- Sr2FeIrO6 [C2/m]: PBE+U D_calc 6.58 g cm⁻³, total density of states (TDOS) at EF 0.24 per eV per atom
- monoclinic Fe2SeS3 [Pm]: r2SCAN D_calc 5.58 g cm⁻³, energy relative to the most stable decomposition products 25 meV/atom, E_coh 3.89 eV/atom
- LiMo3N2S4 [Cm]: r2SCAN+rVV10 D_calc 4.99 g cm⁻³, energy relative to the most stable decomposition products 103 meV/atom, E_coh 4.98 eV/atom, total density of states (TDOS) at EF 0.20 per eV per atom
- orthorhombic CoTcO4 [Cmmm]: r2SCAN+U+rVV10 D_calc 6.15 g cm⁻³, energy relative to the most stable decomposition products 26 meV/atom, total density of states (TDOS) at EF 0.13 per eV per atom
- MnO [F-43m]: r2SCAN+U D_calc 4.46 g cm⁻³ [measured: MnO (cubic, Fm-3m): density = 5.37 g/cm³ (298 K)]
- RbPbSb [Imm2]: r2SCAN+rVV10 D_calc 6.11 g cm⁻³, energy relative to the most stable decomposition products 21 meV/atom, E_coh 2.64 eV/atom
- triclinic Li2MoO3 (lithium molybdate(IV)) [P-1]: r2SCAN+U D_calc 4.61 g cm⁻³, energy relative to the most stable decomposition products 39 meV/atom [measured: Li2MoO3 (α, cubic, Fm-3m): density = 4.89 g/cm³ (X-ray density, X-ray diffraction)]
- orthorhombic TlMgCl3 (thallium magnesium chloride) [Cmcm]: r2SCAN+rVV10 D_calc 4.64 g cm⁻³, energy relative to the most stable decomposition products 10 meV/atom, E_coh 3.46 eV/atom
- S6O [P21]: r2SCAN+D4 D_calc 2.17 g cm⁻³, energy relative to the most stable decomposition products 102 meV/atom
- tetragonal Sc5Si3 [I4/mcm]: PBE D_calc 3.27 g cm⁻³, energy relative to the most stable decomposition products 62 meV/atom, E_coh 4.99 eV/atom, total density of states (TDOS) at EF 1.25 per eV per atom [measured: Sc5Si3 (P63/mcm): density = 3.299 g/cm³ (X-ray)]
- AuO [P21/c]: r2SCAN D_calc 11.99 g cm⁻³, energy relative to the most stable decomposition products 11 meV/atom, E_coh 3.24 eV/atom
- tetragonal ThBi3Te [P4/nmm]: vdW-DF-cx D_calc 10.30 g cm⁻³, energy relative to the most stable decomposition products 83 meV/atom, total density of states (TDOS) at EF 0.61 per eV per atom
- orthorhombic Ti5AuN2 [Cmmm]: r2SCAN D_calc 7.20 g cm⁻³, energy relative to the most stable decomposition products 9 meV/atom, E_coh 5.80 eV/atom, total density of states (TDOS) at EF 0.55 per eV per atom
- GdRh2SiB [I4mm]: PBE D_calc 8.94 g cm⁻³, energy relative to the most stable decomposition products 59 meV/atom, E_coh 6.04 eV/atom, total density of states (TDOS) at EF 0.36 per eV per atom
- Li2MnCl4 [Fd-3m]: r2SCAN+U D_calc 2.41 g cm⁻³, energy relative to the most stable decomposition products 28 meV/atom
- orthorhombic Mo2NH [Imma]: r2SCAN D_calc 9.10 g cm⁻³, energy relative to the most stable decomposition products 66 meV/atom, E_coh 4.81 eV/atom, total density of states (TDOS) at EF 0.41 per eV per atom
- tetragonal CaTiAsH [P4/nmm]: r2SCAN D_calc 3.96 g cm⁻³, energy relative to the most stable decomposition products 70 meV/atom, E_coh 3.92 eV/atom, total density of states (TDOS) at EF 0.46 per eV per atom
- tetragonal CsLiIr4Si3 [P4/mmm]: PBE D_calc 9.64 g cm⁻³, energy relative to the most stable decomposition products 117 meV/atom, E_coh 5.53 eV/atom, total density of states (TDOS) at EF 0.26 per eV per atom
- CaY2Al3Si3 [P-62m]: r2SCAN D_calc 3.42 g cm⁻³, energy relative to the most stable decomposition products 16 meV/atom, E_coh 4.48 eV/atom, total density of states (TDOS) at EF 0.26 per eV per atom
- tetragonal NbGe3 [I4/mmm]: PBEsol D_calc 7.686 g cm⁻³, mean NN distance 2.724 Å, unit-cell edge length a 3.853 Å, length of lattice vector c 9.049 Å, average distance from the Ge site to its 12 nearest neighbors 2.889 Å
- triclinic LiWO2 [P-1]: r2SCAN D_calc 9.96 g cm⁻³, energy relative to the most stable decomposition products 164 meV/atom, E_coh 5.76 eV/atom
- perovskite-type YRh3B: PBEsol D_calc 9.491 g cm⁻³, mean NN distance 2.247 Å, unit-cell edge length a 4.150 Å, average distance from the Y site to its 12 nearest neighbors 2.934 Å [measured: a = 4.163 Å (polycrystal, powder X-ray diffraction)]
- rhombohedral ThVN3 [R3c]: r2SCAN D_calc 9.07 g cm⁻³, energy relative to the most stable decomposition products 5 meV/atom, E_coh 6.48 eV/atom
- tetragonal ThRhSi [I4_1md]: r2SCAN D_calc 9.64 g cm⁻³, energy relative to the most stable decomposition products 18 meV/atom, E_coh 6.40 eV/atom, total density of states (TDOS) at EF 0.64 per eV per atom